With DFT-PBEsol, we obtain for monoclinic Hg2Zn3BeS5Se (space group #8) a lowest zone-center optical phonon frequency (negative if imaginary) of 17.04 cm⁻¹.
With DFT-r2SCAN, we obtain for BaP2O6 (space group P21/c) a Ba rms displacement from equilibrium along a, ⟨u_a²⟩^(1/2), at 298 K of 0.110 Å, an RMS atomic displacement (Ba, b axis, 298 K) of 0.086 Å, a square root of the c-axis mean-square displacement (MSD) of Ba at 298 K of 0.105 Å, a P rms displacement from equilibrium along a, ⟨u_a²⟩^(1/2), at 298 K of 0.095 Å, an RMS atomic displacement (P, b axis, 298 K) of 0.081 Å and a square root of the c-axis mean-square displacement (MSD) of P at 298 K of 0.091 Å.
Calculations on rhombohedral Al2YSc2N5 (space group #160) with DFT-PBEsol (remark: doubtful: the gap is so narrow that the bands may be crossed or inverted) yield a computed energy band gap of 0.11 eV.
Calculations on Sr2CrN3 (space group P-1) with DFT-r2SCAN yield a static dielectric constant κ of 15.6.
Calculations on cubic ordered Sc3Ta0.5Nb0.5O (space group #225) with HSE12s yield a mean atomic volume of 17.4 Å^3/atom.
With r2SCAN+rVV10 shifted to the HSE06 gap, we obtain for cubic PaCs2At6 (space group #225) a photon energy at which the direct absorption coefficient reaches 10 μm⁻¹ of 4.79 eV, an α at 589 nm (direct transitions only) of 0.00 per μm and an ideal solar conversion efficiency of a 0.5 micron thick PV cell without phonon-assisted absorption of 0.1 %.
Calculations on hexagonal BiTiTe2 (space group #187) with PBEsol+DMFT yield a maximum long-time d-shell magnetic moment in the paramagnetic phase of 0.406 μB, an instantaneous d-shell moment (maximum over sites) of 1.659 μB and a QP mass enhancement of 1.318.
Calculations on HfTiO4 (space group P212121) with optB88-vdW yield a computed minimum direct energy gap of 2.599 eV.
Calculations on Sn2P2S6 (space group Pc) with r2SCANh yield a mean atomic volume of 24.8 Å^3/atom. When it is measured, the volume is 22.86 Å³/atom (diffraction).
Calculations on trigonal Zn3Cu2 (space group #164) (constrained to the Cu2Al3 lattice) with optB88-vdW yield a density of electronic states g(E) within roughly 0.2 eV on either side of the Fermi level of 0.346 states/eV per atom.
Calculations on monoclinic CoNiTe4 (space group #12) with r2SCAN+rVV10 yield a layer thickness z_max − z_min from atomic coordinates of 2.86 Å, a layer strain upon isolation from the bulk of -4.3 %, an interlayer distance in the bulk crystal of 5.38 Å and a shortest interlayer contact of 3.56 Å.
Calculations on tetragonal ZrScP2 (space group #123) with DFT-PBEsol yield a C13 of 40.25 GPa, a C33 of 300.8 GPa, a C44 of 52.87 GPa, a Drude plasma energy ħω_p averaged over directions of 5.303 eV, an intraband plasma frequency ω_p (E ∥ ab) of 5.207 eV and an intraband plasma energy for polarisation parallel to the c axis of 5.490 eV.